| formula | symmetry | case | theory | remark | result | experiment |
|---|---|---|---|---|---|---|
| Bi4Al7CrO18 | P2 | - | HSE06 | - | theoretical direct band gap 3.73 eV | - |
| cubic BTO | - | - | r2SCAN | - | theoretical direct band gap 2.27 eV | band gap 3.41 eV (thermal gap from high-temperature equilibrium conductivity (above 600 C), conductivity minimum vs PO2) |
| In5SnSb3Te | P1 | - | HSE06 | - | theoretical direct band gap 0.31 eV; theoretical band gap including spin-orbit coupling 0.09 eV; theoretical spin-orbit-corrected direct band-gap energy 0.09 eV | - |
| Cs2UBr5F | Cm | - | r²SCAN+U | - | theoretical direct band gap 1.96 eV; theoretical band gap including spin-orbit coupling 1.61 eV | - |
| NaPmCr2O8 | I-4m2 | - | HSE06 | 4f levels left out | theoretical direct band gap 3.58 eV | - |
| LiBaScF6 | P-31c | - | r2SCAN | - | theoretical direct band gap 7.95 eV | - |
| TlAg2MoBr8 | P-1 | - | HSE06 | - | theoretical direct band gap 1.45 eV | - |
| BaSiAs2 | I-42d | - | HSE06 | - | theoretical direct band gap 1.09 eV; theoretical band gap including spin-orbit coupling 1.08 eV | - |
| monoclinic Sr2MnMoO6 | - | - | r²SCAN+U | - | theoretical direct band gap 1.36 eV | - |
| K3SbO4 | P2/c | - | HSE06 | - | theoretical direct band gap 3.86 eV; theoretical band gap including spin-orbit coupling 3.73 eV; theoretical spin-orbit-corrected direct band-gap energy 3.86 eV | - |
| CaMg4Te5 | I4/mmm | - | HSE06 | - | theoretical direct band gap 1.49 eV; theoretical band gap including spin-orbit coupling 0.90 eV | - |
| Tl2TiS3 | P21/m | - | HSE06 | - | theoretical direct band gap 1.00 eV; theoretical band gap including spin-orbit coupling 0.94 eV; theoretical spin-orbit-corrected direct band-gap energy 0.98 eV | - |
| HgBe4Te2Se2 | P3m1 | - | HSE06 | - | theoretical direct band gap 2.27 eV | - |
| Tl4CdI6 | P4/mnc | on the r2SCAN+rVV10 structure | CAM-B3LYP | - | theoretical direct band gap 5.11 eV | band gap 2.8 eV |
| silver bismuth telluride (AgBiTe2) | Pnma | - | HSE06 | - | theoretical direct band gap 1.28 eV; theoretical band gap including spin-orbit coupling 0.47 eV; theoretical spin-orbit-corrected direct band-gap energy 0.61 eV | AgBiTe2 (rocksalt (B1), Fm-3m): band gap 0.3 eV |
| bismuth tantalate (BiTaO4) | Pnna | - | GW (G₀W₀@r²SCAN) | - | theoretical direct band gap 4.67 eV; quasiparticle residue at the top of the valence band 0.75; quasiparticle weight at the conduction band minimum 0.82; theoretical band gap including spin-orbit coupling 4.37 eV; theoretical spin-orbit-corrected direct band-gap energy 4.37 eV | BiTaO4 (P-1): band gap 2.77 eV (powder, UV-visible diffuse reflectance) |
| Sr2CoSbO6 | C2/m | - | HSE06 | - | theoretical direct band gap 2.80 eV; theoretical band gap including spin-orbit coupling 2.79 eV | - |
| MgVSiO5 | P1 | - | r²SCAN+U | - | theoretical direct band gap 1.35 eV | - |
| KCdCl2F | P21/m | - | HSE06 | - | theoretical direct band gap 5.29 eV; theoretical band gap including spin-orbit coupling 5.12 eV | - |
| Al2WO6 | P-31m | - | HSE06 | - | theoretical direct band gap 4.27 eV; theoretical band gap including spin-orbit coupling 3.73 eV; theoretical spin-orbit-corrected direct band-gap energy 4.22 eV | - |
| KYP2O6 | C2/c | - | HSE06 | - | theoretical direct band gap 6.21 eV; theoretical band gap including spin-orbit coupling 6.02 eV | - |
| HgCdBr4 | P-4m2 | - | HSE06 | - | theoretical direct band gap 2.86 eV; theoretical band gap including spin-orbit coupling 2.70 eV; theoretical spin-orbit-corrected direct band-gap energy 2.70 eV | - |
| β-hafnium oxide phosphate | - | - | GW (G₀W₀@r²SCAN) | - | theoretical direct band gap 8.08 eV; quasiparticle residue at the top of the valence band 0.79; quasiparticle weight at the conduction band minimum 0.83; theoretical band gap including spin-orbit coupling 7.84 eV; theoretical spin-orbit-corrected direct band-gap energy 8.04 eV | - |
| C28H32CdN2O4P2S4 | P-1 | - | HSE06 | - | theoretical direct band gap 2.87 eV; theoretical band gap including spin-orbit coupling 2.84 eV | - |
| BaZr(BO3)2 | R-3 | - | HSE06 | - | theoretical direct band gap 6.06 eV; theoretical band gap including spin-orbit coupling 6.05 eV | - |
| Hf2RhIrBi2 | Pm | - | HSE06 | - | theoretical direct band gap 0.40 eV; theoretical band gap including spin-orbit coupling 0.35 eV; theoretical spin-orbit-corrected direct band-gap energy 0.35 eV | - |
| LiCoPdF6 | P42nm | - | HSE06 | - | theoretical direct band gap 1.65 eV | - |
| HgGaSbTe | R3m | - | HSE06 | - | theoretical direct band gap 0.15 eV; theoretical band gap including spin-orbit coupling 0.00 eV; D_calc 6.76 g/cm³; energy relative to competing phases 11 meV per atom | - |
| MgMn2Fe2(PO4)4 | Pm | - | HSE06 | - | theoretical direct band gap 0.21 eV | - |
| Pt2GaSe5F | P-1 | - | r²SCAN+rVV10 | - | theoretical direct band gap 0.51 eV | - |
| NaMgSb | F-43m | - | HSE06 | - | theoretical direct band gap 1.78 eV | - |
| alpha-hafnium nitride iodide | - | - | HSE06 | - | theoretical direct band gap 2.62 eV; theoretical band gap including spin-orbit coupling 2.51 eV; theoretical spin-orbit-corrected direct band-gap energy 2.51 eV | - |